DFT results

[rev-vdW-DF2] h-boron nitride (P6₃/mmc, No. 194), +4.5% shear strain between [0001] and [1-100]: computed energy gap = 4.2 eV; vs experiment: unstrained BN (h-BN, P63/mmc): band gap = 5.9 eV (approximate)
[LDA] Cs2TaOBr5 (I4mm), on the lattice of Cs2TaOCl5: computed energy gap = 1.3 eV
[HSE06] Pr₄SiBr₆ (Pbam, No. 55) (remark: 4f levels left out): computed energy gap = 0.0 eV
[CAM-B3LYP] CrCl3 (C2/m), on the r2SCAN+U+rVV10 structure: computed energy gap = 7.1 eV; vs experiment: optical gap = 3.1 eV (monoclinic layered, optical transmission)
[HSE06] K₂PbUCl₈ (P2/m, No. 10): computed energy gap = 2.8 eV
[HSE06] CsGeNbS5 (P-1): computed energy gap = 1.6 eV
[BEEF-vdW] Ag2CO3 (P21/m), -1.5% uniaxial strain along [100]: computed energy gap = 0.6 eV; vs experiment: unstrained Ag2CO3 (monoclinic, P21/m): band gap = 2.5 eV
[HSE06] K₂TlAs (P2₁/m, No. 11): computed energy gap = 0.9 eV
[r2SCAN+SOC] In₂Ga₃P₃As₂ (R3m, No. 160), +1.5% biaxial strain in the (11-20) plane: computed energy gap = 0.3 eV
[HSE06] CaAl₂Cl₈ (I4₁/acd, No. 142): computed energy gap = 6.9 eV
[HISS+SOC] Pt₆GaGe (I4̄2m, No. 121): computed energy gap = 0.0 eV
[r2SCAN] ScCo2ZnGe2 (P-3m1): computed energy gap = 0.0 eV